Compound, Space group, System, Functional, Result, observed
Ca2ZnIn3, Cm, -, r2SCAN, E above hull 22 meV atom⁻¹; cohesive energy 2.65 eV atom⁻¹; density of states at the Fermi level 0.34 per eV per atom; unrenormalised electronic heat capacity coefficient 4.80 mJ/(mol K²); theoretical density 5.33 g/cc, -
Y3Mg2Au3Cd, Amm2, -, r2SCAN, E above hull 0.0 meV atom⁻¹; cohesive energy 3.76 eV atom⁻¹; density of states at the Fermi level 0.67 per eV per atom; unrenormalised electronic heat capacity coefficient 14.31 mJ/(mol K²); theoretical density 8.33 g/cc; formation energy with SOC -0.779 eV atom⁻¹, -
TiSiC2, P63mc, -, PET-OMAD-S (machine-learned potential), lowest zone-center optical phonon frequency (negative if imaginary) 104.9 cm⁻¹; mean linear expansion coefficient α at 300 K 2.095 ×10⁻⁶ K⁻¹; linear thermal expansivity normal to the c-axis at 300 K 7.540 ×10⁻⁶ K⁻¹; CTE ∥ c at 300 K -8.794 ×10⁻⁶ K⁻¹; Grüneisen parameter at 300 K 0.489; heat capacity Cp at 300 K 65.32 J/(mol K), -
CuO, P42/m, -, "r²SCAN+U, quasi-harmonic to first order, at constant pressure, with the electrons' part, if any", r2SCAN+U isobaric heat capacity at 300 K 40.0 J/(mol K), CuO (C2/c): heat capacity 42.2 J/(mol K) (298 K)
BaPtInSn2, Imm2, -, r2SCAN, E above hull 1 meV atom⁻¹; cohesive energy 4.06 eV atom⁻¹; density of states at the Fermi level 0.41 per eV per atom; unrenormalised electronic heat capacity coefficient 4.90 mJ/(mol K²); theoretical density 8.39 g/cc; formation energy with SOC -0.723 eV atom⁻¹, -
Ni2IrZn3, P-3m1, -, r2SCAN, E above hull 9 meV atom⁻¹; cohesive energy 3.72 eV atom⁻¹; density of states at the Fermi level 0.21 per eV per atom; unrenormalised electronic heat capacity coefficient 2.94 mJ/(mol K²); theoretical density 11.35 g/cc; formation energy with SOC -0.241 eV atom⁻¹, -
Y7Pt3, P63mc, temperature: 300, "PET-OMat, anharmonic (SCPH), at 300 K, on a structure that the potential relaxed and DFT didn't", V(300 K) from SCPH with an ML potential 27.17 Å³ per atom; MLP-based SCPH phonon entropy Sph at 300 K 457 J/(mol K), -
LiYSiO4, P21/c, -, r2SCAN, vibrational contribution to the entropy at 50 K 4.2 J/(mol K); vibrational contribution to the entropy at 100 K 20.3 J/(mol K); vibrational contribution to the entropy at 200 K 65.8 J/(mol K); vibrational contribution to the entropy at 298 K 107.8 J/(mol K); vibrational contribution to the entropy at 600 K 205.8 J/(mol K); vibrational contribution to the entropy at 1000 K 289.1 J/(mol K), -
YCu2Si2, I4/mmm, -, PET-OMAD-S (machine-learned potential), lowest zone-center optical phonon frequency (negative if imaginary) 109.2 cm⁻¹; mean linear expansion coefficient α at 300 K 11.63 ×10⁻⁶ K⁻¹; Grüneisen parameter at 300 K 1.648; heat capacity Cp at 300 K 114.45 J/(mol K); entropy (298.15 K) 143.10 J/(mol K), -
YCo9Si4, I4/mcm, -, r2SCAN, E above hull 9 meV atom⁻¹; cohesive energy 5.07 eV atom⁻¹; density of states at the Fermi level 0.33 per eV per atom; unrenormalised electronic heat capacity coefficient 10.9 mJ/(mol K²); theoretical density 7.20 g/cc, "Sommerfeld coefficient 200 mJ/(mol K²) (roughly, from the specific heat, on a polycrystal)"
Ca2PtAu2, C2/m, -, r2SCAN, E above hull 68 meV atom⁻¹; cohesive energy 4.15 eV atom⁻¹; density of states at the Fermi level 0.28 per eV per atom; unrenormalised electronic heat capacity coefficient 3.30 mJ/(mol K²); theoretical density 9.69 g/cc; formation energy with SOC -0.797 eV atom⁻¹, -
Mg3Pd3Sn, Cmmm, -, r2SCAN, E above hull 49 meV atom⁻¹; cohesive energy 3.55 eV atom⁻¹; density of states at the Fermi level 0.36 per eV per atom; unrenormalised electronic heat capacity coefficient 5.88 mJ/(mol K²); theoretical density 6.68 g/cc; formation energy with SOC -0.593 eV atom⁻¹, -
LuCuO3, Pm-3m, -, PBEsol+DMFT, Sommerfeld coefficient 3.145 mJ/(mol K²), -
SrGd2O4, Pnma, -, r2SCAN, vibrational contribution to the entropy at 50 K 14.7 J/(mol K); vibrational contribution to the entropy at 100 K 51.8 J/(mol K); vibrational contribution to the entropy at 200 K 123.2 J/(mol K); vibrational contribution to the entropy at 298 K 179.2 J/(mol K); vibrational contribution to the entropy at 600 K 291.2 J/(mol K); vibrational contribution to the entropy at 1000 K 378.0 J/(mol K), -
RhSn2, Cmce, -, r2SCAN, isochoric heat capacity CV at T = 50 K 28.8 J/(mol K); isochoric heat capacity CV at T = 100 K 56.1 J/(mol K); isochoric heat capacity CV at T = 200 K 69.3 J/(mol K); isochoric heat capacity CV at T = 298 K 72.3 J/(mol K); isochoric heat capacity CV at T = 600 K 74.1 J/(mol K); isochoric heat capacity CV at T = 1000 K 74.7 J/(mol K), -
Co2NiCu2, C2/m, uniaxial strain ε = -1% along [010], PBEsol+DMFT, Sommerfeld coefficient 81.90 mJ/(mol K²), -